First-principles data

Task: estimate the PET-OMAD-S (machine-learned potential) result for MgHfN2 (I41/amd).
Answer: softest optical mode frequency at q = 0 (negative if unstable) 131.8 1/cm

Task: estimate the LDA result for Ga2 Np1 (Fd-3m, #227).
Answer: softest optical mode frequency at q = 0 (negative if unstable) 55.01 1/cm

Task: estimate the HSE06 result for Al2 Si1 Te1 (I-42d, #122) (sheared by +2.25% between the [001] and [100] axes).
Answer: softest optical mode frequency at q = 0 (negative if unstable) 80.02 1/cm

Task: estimate the PBEsol result for ordered AlP₀.₅Sb₀.₅ (P3m1, #156) (-3% uniaxial deformation along [11-20]).
Answer: softest optical mode frequency at q = 0 (negative if unstable) 61.06 1/cm, average κ_L at room temperature 24.73 W m⁻¹ K⁻¹, basal-plane (⊥ c) lattice thermal conductivity at room temperature 27.87 W m⁻¹ K⁻¹, lattice contribution to the c-axis thermal conductivity at room temperature 18.45 W m⁻¹ K⁻¹ and isotropic average of the lattice thermal conductivity tensor at room temperature in the absence of isotopic disorder 25.07 W m⁻¹ K⁻¹

Task: estimate the WC result for ordered Ba₀.₅Ca₀.₅S (R-3m, #166).
Answer: softest optical mode frequency at q = 0 (negative if unstable) 107.9 1/cm

Q: What does PET-OMat-S (machine-learned potential) give for Ag2 Cd1 Ge1 S4 (I-42m, #121) (uniaxial [100] strain of +2%, laterally clamped)?
A: The softest optical mode frequency at q = 0 (negative if unstable) is 38.81 1/cm.

Q: What does HSE06 give for CoBiS (Pmn21) (+0.75% biaxial strain in the (010) plane)?
A: The softest optical mode frequency at q = 0 (negative if unstable) is 89.67 1/cm.

In the lab, unstrained K1 S2 Sb1 (C2/c) shows a thermal conductivity of 1.58 W/(m K) (300 K).
Task: estimate the PBEsol result for K1 S2 Sb1 (C2/c, #15) (+1.5% uniaxial deformation along [010]).
Answer: softest optical mode frequency at q = 0 (negative if unstable) 53.27 1/cm, average κ_L at room temperature 1.257 W m⁻¹ K⁻¹ and isotropic average of the lattice thermal conductivity tensor at room temperature in the absence of isotopic disorder 1.261 W m⁻¹ K⁻¹

Q: What does PBEsol give for Ni2 Si2 Yb1 (I4/mmm, #139) ((100)-plane biaxial strain: -1.5%)?
A: The softest optical mode frequency at q = 0 (negative if unstable) is 135.5 1/cm.

Q: What does rVV10 give for ordered GaTe₀.₅S₀.₅ (P6₃mc, #186) (external pressure of 3 GPa)?
A: The softest optical mode frequency at q = 0 (negative if unstable) is 24.98 1/cm.

Task: estimate the PET-OMat-S (machine-learned potential) result for SrSi2-type barium disilicide ((001)-plane biaxial strain: -1.2%).
Answer: softest optical mode frequency at q = 0 (negative if unstable) 61.25 1/cm

Q: What does r2SCAN give for Ba1 Mg2 O7 Si2 (C2/c, #15) (uniaxial [100] strain of +2%, laterally clamped)?
A: The softest optical mode frequency at q = 0 (negative if unstable) is 55.07 1/cm, the ⟨ε_∞⟩ is 2.721 and the long-wavelength refractive index n_∞ averaged over polarisation directions is 1.650.

Task: estimate the PET-OMat-S (machine-learned potential) result for SrZnSeO5 (C2/c).
Answer: softest optical mode frequency at q = 0 (negative if unstable) 33.71 1/cm

Q: What does r2SCAN give for cobalt distannide (Fm-3m, #225) ((001)-plane biaxial strain: -1%)?
A: The softest optical mode frequency at q = 0 (negative if unstable) is 143.8 1/cm.

Task: estimate the HSE06 result for NiCuAl (Imma).
Answer: softest optical mode frequency at q = 0 (negative if unstable) -118.8 1/cm

Task: estimate the HSE06 result for ordered HgSn₀.₅Si₀.₅As₂ (I-42m, #121).
Answer: softest optical mode frequency at q = 0 (negative if unstable) 22.22 1/cm